DFT results

## SnGaBr5 [Immm]
revM06 results
calculated band gap: 2.52 eV

## InFeF6 [P-1, no. 2], -0.5% [11-20] uniaxial strain
PBEsol0 results
calculated band gap: 5.84 eV

## SnGe2C [R3m, no. 160], P = 2 GPa
HSEsol results
calculated band gap: 0.00 eV

## alpha-silicon nitride, under biaxial strain of +1.5% in the (11-20) plane
r2SCAN+D3(BJ) results
calculated band gap: 5.35 eV
experimental value: unstrained Si3N4 (P31c): optical gap 5.6 eV (powder, diffuse reflectance edge)

## K2Au2USe4 [C2/m, no. 12]
r2SCAN+rVV10 results
calculated band gap: 0.39 eV

## GaAlN2 [P-4m2, no. 115], under biaxial strain of +1.6% in the (001) plane
HSE06 results
calculated band gap: 3.98 eV

## Rh3Ga5 [P-1, no. 2]
r2SCAN results
calculated band gap: 0.00 eV

## In2GaTe2Se [P-3m1, no. 164], under biaxial strain of +1.5% in the (11-20) plane
LDA results
calculated band gap: 0.00 eV

## CsGeSb [P63mc, no. 186]
PBEsol+D3(BJ) results
calculated band gap: 0.27 eV

## SbS2 [C2/m, no. 12]
GW (G₀W₀@r2SCAN) results
calculated band gap: 1.61 eV

## Co4PtGa5 [P4/mmm]
r2SCAN results
calculated band gap: 0.00 eV

## MgLiCuSnS4 [I-4, no. 82], under biaxial strain of +3% in the (001) plane, other dimensions fixed
RS-DDH+SOC results
calculated band gap: 2.31 eV